First-principles data

a learned potential, harmonic, on a structure that the potential relaxed and DFT didn't gives AsMo8Si15 [P4mm] a first phononic band gap edge ratio from a machine-learned interatomic potential (upper/lower, 1 when there is no gap) of 1, a zero-point energy from a machine-learned potential of 52.4 meV atom⁻¹ and a harmonic lattice entropy at 298 K from ML force field phonons of 490 J/(mol K). r²SCAN+rVV10 predicts that C48N22Si16H14 glass (mass density 2.307 g cm⁻³) (remark: a learned potential made the glass) has a vibrational entropy at 300 K of 0.973 k_B per atom and a zero-point vibrational energy (ZPVE) of 162 meV atom⁻¹. r²SCAN+rVV10 predicts that beta-molybdenum ditelluride (MoTe2) has an isochoric heat capacity C_V at T = 50 K of 25.8 J/(mol K), an isochoric heat capacity C_V at T = 100 K of 51.3 J/(mol K), an isochoric heat capacity C_V at T = 200 K of 67.2 J/(mol K), an isochoric heat capacity C_V at T = 298 K of 71.1 J/(mol K), an isochoric heat capacity C_V at T = 600 K of 73.8 J/(mol K) and an isochoric heat capacity C_V at T = 1000 K of 74.4 J/(mol K). As measured, AgInO2 (R-3m) has a volume of 14.63 Å³/atom (diffraction). r2SCAN meta-GGA predicts that delafossite silver indium oxide (AgInO2) [R-3m] has a mean atomic volume V_at (T = 300 K) of 14.89 Å³/atom, a density at 300 K of 7.10 g/cm3, a static bulk modulus B_0 of 122 GPa, a bulk modulus K at T = 0 K of 120 GPa, a bulk modulus K at T = 300 K of 118 GPa and a constant-pressure heat capacity at 300 K of 82.8 J/(mol K). r2SCAN meta-GGA predicts that Nb6BiSb [Pm-3] has an E_above_hull of 3 meV atom⁻¹, an energy of cohesion of 5.63 eV atom⁻¹, a total density of states (TDOS) at E_F of 0.32 per eV per atom, a bare electronic specific heat coefficient γ of 6.08 mJ/(mol K²), a crystallographic density D_x of 9.81 g/cm3 and a ΔH_f (incl. SOC) of -0.184 eV atom⁻¹. PBEsol+DMFT gives the Nb-Pt compound NbPt [Pmma] an electronic specific-heat coefficient γ of 3.926 mJ/(mol K²). r2SCAN meta-GGA predicts that the Mg-Pd-Zn compound Mg2PdZn5 [I4/mmm] has an E_above_hull of 112 meV atom⁻¹, an energy of cohesion of 2.06 eV atom⁻¹, a total density of states (TDOS) at E_F of 0.29 per eV per atom, a bare electronic specific heat coefficient γ of 5.52 mJ/(mol K²) and a crystallographic density D_x of 6.57 g/cm3. r²SCAN+U predicts that Ni2CrTi3(PO4)6 [R3] has an isochoric heat capacity C_V at T = 50 K of 68 J/(mol K), an isochoric heat capacity C_V at T = 100 K of 216 J/(mol K), an isochoric heat capacity C_V at T = 200 K of 443 J/(mol K), an isochoric heat capacity C_V at T = 298 K of 580 J/(mol K), an isochoric heat capacity C_V at T = 600 K of 774 J/(mol K) and an isochoric heat capacity C_V at T = 1000 K of 846 J/(mol K).